DFT results

When chalcopyrite magnesium silicon arsenide is calculated with AMSET without the carriers' screening of phonons (r2SCAN's bands fitted to HSE06's, with spin-orbit coupling), the fraction of electron scattering due to polar phonons in the pure crystal at 600 K is 94 %, the AMSET peak σS² along the most favourable axis divided by σS² along the least favourable axis at equal n-type doping and 600 K is 1.6, the AMSET power factor at 600 K and optimal electron doping along the most favourable axis is 31.6 μW/(cm K²), the electrical conductivity σ calculated with AMSET for 10¹⁹ cm⁻³ electron doping at 600 K is 123 S/cm and the AMSET-calculated mobility at 600 K for an electron concentration of 10¹⁹ cm⁻³ is 76 cm² V⁻¹ s⁻¹.

We ran r2SCAN on orthorhombic magnesium silicon nitride (No. 33) (under biaxial strain of +1.6% in the (001) plane) and found that its softest optical mode frequency at q = 0 (negative if unstable) is 225.2 cm^-1, its ε_∞ (isotropic average) is 4.105 and its directionally averaged long-wavelength refractive index is 2.026.

We ran r2SCAN on CuLiMgZn (No. 216) and found that its volumetric mass density is 4.449 g/cm^3, its average distance from each atom to its closest neighbor is 2.688 Å, its unit-cell edge length a is 6.207 Å and its avg. NN distance at the Li site (8 neighbors) is 2.688 Å.

When N₂SbSc₃ (No. 194) is calculated with r2SCAN, the abs(C_Q) for N is 0.133 MHz and the frequency of the uppermost N NQR line is 0.100 MHz.

When AsNiSe (No. 198) is calculated with r2SCAN, the C11 is 207 GPa, the C12 is 60.3 GPa and the C44 is 54.3 GPa.

We ran MS0 on BaSiF6 (R-3m) (+1% uniaxial strain along [0001]) and found that its cell volume per atom is 13.3 Å³/atom. In experiments on unstrained BaSiF6 (R-3m), the volume is 13.08 Å³/atom (diffraction).

We ran r2SCAN+rVV10 on AgAu₆Pt (No. 139) (constrained to the MgPtAu₆ lattice) and found that its density of electronic states g(E) within roughly 0.2 eV on either side of the Fermi level is 0.335 states/eV per atom.

When CaPRu₂Si (No. 107) is calculated with PBEsol, the second-order elastic constant C33 is 178.8 GPa, the second-order elastic constant C44 is 75.15 GPa, the isotropically averaged Drude plasma energy is 3.974 eV, the Drude ħω_p (ab-plane component) is 3.832 eV, the unscreened plasma frequency along c is 4.245 eV and the ρ_0λ averaged over transport directions is 13.82 10⁻¹⁶ Ω m².